## TbVO4 (I4_1/amd)
PBE+U results
G (polycrystalline average): 48.7 GPa
isotropic modulus of elasticity E: 130 GPa
orientation-averaged Poisson's ratio: 0.330
stiffness matrix element C11: 226 GPa
stiffness matrix element C12: 43.4 GPa
stiffness matrix element C13: 81.7 GPa
experimental value: C11 240 GPa, C12 55 GPa

## K3IrCl6 (P21/c)
r2SCAN+rVV10 results
energy spacing of the two uppermost valence bands: 0.00 eV

## melt-quenched amorphous Hf0.37Ta0.3Si0.27Nb0.06O2.18
r2SCAN+rVV10 results
remark: a learned potential made the glass
mass density (ρ): 6.571 g cm⁻³
E-modulus: 95.317 GPa
mean cationic coordination number ⟨CN⟩: 5.289
avg. bond length: 1.943 Å
energy of formation: -3.213 eV atom⁻¹

## Ni6AuAg3In2 (P3m1)
N12 results
near-Fermi-level density of states (DOS, window half-width ≈ 0.4 eV): 1.053 states/eV per atom

## In2SiS3 (P-1)
r2SCAN+rVV10 results
average Bader charge of In: 0.65 e
average Bader charge of Si: 2.68 e
average Bader charge of S: -1.33 e

## ZrIrCu(100) slab (Cmcm), 8.4 Å film
HSE results
near-Fermi-level density of states (DOS, window half-width ≈ 0.2 eV): 0.458 states/eV per atom

## Cs5TaO4F2 (Amm2)
r2SCAN+rVV10 results
electron effective mass along the b axis: 0.50 m_e
effective electron mass in the c direction: 0.58 m_e
effective electron mass in the a direction: 0.60 m_e

## MgCa2S3 (Immm)
LDA results
average volume per atom: 20.5 A^3/atom

## Ag2CdGeS4 (I-42m), neutral vacancy on the S sublattice, 32-atom cell, from the pure elements
HSE results
remark: doubtful: it includes the strain energy of another functional's geometry
energy of formation: 1.99 eV

## Ta2MnFe3(10-12) slab (P6_3/mmc)
r²SCAN results
surface formation energy: 2.85 J/m^2

## ilmenite-type MgGeO3
optPBE-vdW results
formation energy per atom: -2.34 eV atom⁻¹
experimental value: MgGeO3 (phase not stated): formation enthalpy -1208.3 kJ/mol (298 K)

## LuBiTe3 (R3m)
derived from AMSET without the carriers' screening of phonons (r2SCAN's bands fitted to HSE06's, with spin-orbit coupling), and from the phonons' Boltzmann equation (r2SCAN+rVV10) results
dimensionless figure of merit at 600 K, optimized over hole concentration, with the phonon thermal conductivity scaled from 300 K: 0.259